When Ba3 Nd1 O9 Ru2 (P63/mmc, no. 194) is calculated with r²SCAN shifted to the HSE06 gap, the real part of the refractive index at 589 nm with the electric field perpendicular to c is 2.19 and the RI at 589 nm (along c) is 2.75.
We ran r²SCAN+rVV10 shifted to the HSE06 gap on Fr4CrTe4 (I-42m) and found that its real part of the refractive index at 589 nm with the electric field perpendicular to c is 2.22 and its RI at 589 nm (along c) is 2.16.
We ran r²SCAN+rVV10 shifted to the HSE06 gap on BiC3N3H6S6 (P-1, no. 2) and found that its n(589 nm) at 50° from the a axis is 2.23, its 589 nm refractive index along an indicatrix axis inclined at 37° to b is 2.47 and its n(589 nm) at 40° from the a axis is 2.60.
When Ce1 Cs1 N4 Re1 (P21/m, no. 11) is calculated with r²SCAN shifted to the HSE06 gap, the n(589 nm, E ⊥ ab) is 2.32, the index of refraction along b at a wavelength of 589 nm is 2.74 and the refractive index along the a axis at 589 nm is 3.09.
We ran r²SCAN+rVV10 shifted to the HSE06 gap on Br6 Ca1 Pu1 (R-3, no. 148) and found that its real part of the refractive index at 589 nm with the electric field perpendicular to c is 2.19 and its RI at 589 nm (along c) is 2.42.
When ordered Hf0.875Zr0.125O2 (I-4m2, no. 119) is calculated with r²SCAN shifted to the HSE06 gap, the real part of the refractive index at 589 nm with the electric field perpendicular to c is 2.17 and the RI at 589 nm (along c) is 2.08.
We ran r²SCAN shifted to the HSE06 gap on Cl4 Cu7 Na2 O14 Se4 (P-1, no. 2) and found that its refractive index at 589 nm at 41° to the c axis is 1.92, its n(589 nm) at 43° from the a axis is 1.99 and its 589 nm refractive index along an indicatrix axis inclined at 55° to b is 2.03.
When C19H14NOPS (P-1) is calculated with r²SCAN+rVV10 shifted to the HSE06 gap, the n(589 nm) at 23° from the a axis is 1.78, the refractive index at 589 nm at 21° to the c axis is 1.93 and the 589 nm refractive index along an indicatrix axis inclined at 4° to b is 2.00.
When Cl1 P5 Sr8 (I-4, no. 82) is calculated with r²SCAN+rVV10 shifted to the HSE06 gap, the real part of the refractive index at 589 nm with the electric field perpendicular to c is 3.01 and the RI at 589 nm (along c) is 3.14.
When Al1 Cl4 (P-1, no. 2) is calculated with r²SCAN+rVV10 shifted to the HSE06 gap, the refractive index at 589 nm at 39° to the c axis is 1.63, the 589 nm refractive index along an indicatrix axis inclined at 40° to b is 1.64 and the n(589 nm) at 34° from the a axis is 1.85.
When K(UO2)2(C2O4)2(OH)·2H2O (P21/m) is calculated with r²SCAN+U shifted to the HSE06 gap, the index of refraction along b at a wavelength of 589 nm is 1.63, the n(589 nm) at 40° from the a axis is 1.65 and the refractive index at 589 nm at 31° to the c axis is 1.73.
When monoclinic TlGaS2 (C2/c) is calculated with r²SCAN+rVV10 shifted to the HSE06 gap, the refractive index along the a axis at 589 nm is 2.68, the index of refraction along b at a wavelength of 589 nm is 2.68 and the n(589 nm, E ⊥ ab) is 2.80. When it is measured, the refractive index is 2.51 (in the basal plane, 300 K, Wemple-DiDomenico fit to the index from reflection and transmission).
When Ca1 Fe1 O12 P4 (C2/c, no. 15) is calculated with r²SCAN+U shifted to the HSE06 gap, the n(589 nm) at 46° from the a axis is 1.61, the index of refraction along b at a wavelength of 589 nm is 1.62 and the refractive index at 589 nm at 17° to the c axis is 1.63.
When H2 I4 Pr1 Tb1 (P-6m2, no. 187) is calculated with r²SCAN+rVV10 shifted to the HSE06 gap, the real part of the refractive index at 589 nm with the electric field perpendicular to c is 2.42 and the RI at 589 nm (along c) is 2.39.
We ran r²SCAN shifted to the HSE06 gap on H9 Li2 Re1 (Cm, no. 8) and found that its refractive index at 589 nm at 30° to the c axis is 1.87, its n(589 nm) at 36° from the a axis is 1.89 and its index of refraction along b at a wavelength of 589 nm is 1.91.
We ran r²SCAN+rVV10 shifted to the HSE06 gap on Bi4 Ca8 H2 O1 (I4/mmm, no. 139) and found that its real part of the refractive index at 589 nm with the electric field perpendicular to c is 3.69 and its RI at 589 nm (along c) is 3.51.